First-principles data

HSE06 gives Y2NiZnO6 in R-3 a theoretical band gap of 2.60 eV.
r²SCAN gives LaMg3Ni8 in R3m a states at the Fermi level of 0.77 per eV per atom.
r²SCAN gives Ca5Ag2Ga in I4/mcm a states at the Fermi level of 0.61 per eV per atom.
r²SCAN predicts that monoclinic Na$_{3}$PtO$_{4}$ in No. 13 has a distance to the next valence band of its spin of 0.11 eV.
vdW-DF3-opt2 gives monoclinic K$_{3}$Nb$_{2}$AsSe$_{11}$ in No. 9 an energy of formation of -0.73 eV/atom.
Experiment gives ICl3 (P-1) at ambient pressure a volume of 29.24 Å³/atom (123 K, diffraction). r2SCAN+D4 predicts that triclinic ICl$_{3}$ in No. 2 (at 2 gigapascals) has a volume of 26.7 Å³/atom.
r²SCAN predicts that orthorhombic CsMoSbO$_{6}$ in No. 46 has an electrons per atom (filled shells, Sb 5p) of 1.0, a band centre from the valence band top (filled shells, Sb 5p) of -4.68 eV, an electrons per atom (filled shells, O 2p) of 4.9 and a band centre from the valence band top (filled shells, O 2p) of -2.22 eV.
HSE06 predicts that cubic Mg$_{2}$Sc$_{6}$C in No. 225 has a Poisson's ratio (Hill average) of 0.230.
r2SCAN+rVV10 shifted to the HSE06 gap gives orthorhombic KNa$_{2}$CuBr$_{4}$ in No. 63 an onset of direct absorption at 1 per μm of 4.01 eV, a theoretical onset above band gap of 0.10 eV, an onset of direct absorption at 10 per μm of 6.07 eV, a direct absorption at 589 nm of 0.00 per μm and an efficiency of an ideal solar cell 0.5 μm thick by direct absorption of 0.0 %.
r²SCAN predicts that neutral $\mathrm{V_{Ge}}$ in tetragonal YCu$_{2}$Ge$_{2}$ in No. 139 (Ge-rich) has a unrelaxed formation energy of 2.22 eV and a change of net moment of 0.0 μB.
GAM gives tetragonal AgAuInBS$_{4}$ in No. 82 an energy of formation of -0.17 eV/atom.
WC gives Al (uniaxial strain ∥ [111]: -2.4%) (remark: doubtful: the k-mesh, or the interpolation on it, may be too coarse) an energy relative to the unstrained cell of 4.115 meV/atom and a uniaxial stress, positive in tension of -3.972 GPa.
r2SCAN + spin-orbit coupling predicts that tetragonal MgP in No. 136 has a valence spin splitting of 0.00 meV, a valence spin splitting coefficient α of 0.00 eV Å, a conduction spin splitting of 0.00 meV and a conduction spin splitting coefficient α of 0.00 eV Å.
r²SCAN gives cubic MgRuIrGe in No. 216 a density of 11.68 g/cm³, a mean distance to the nearest neighbour of 2.622 Å, a lattice constant a of 6.055 Å and a mean distance from the Ge site to its 8 nearest neighbours of 2.622 Å.
r²SCAN predicts that trigonal Ta$_{3}$TiC$_{2}$Ge$_{2}$ in No. 156 has a bulk modulus of 205 GPa.
r²SCAN predicts that trigonal Pt$_{2}$ZnIn$_{2}$ in No. 164 has an energy of formation of -0.59 eV/atom.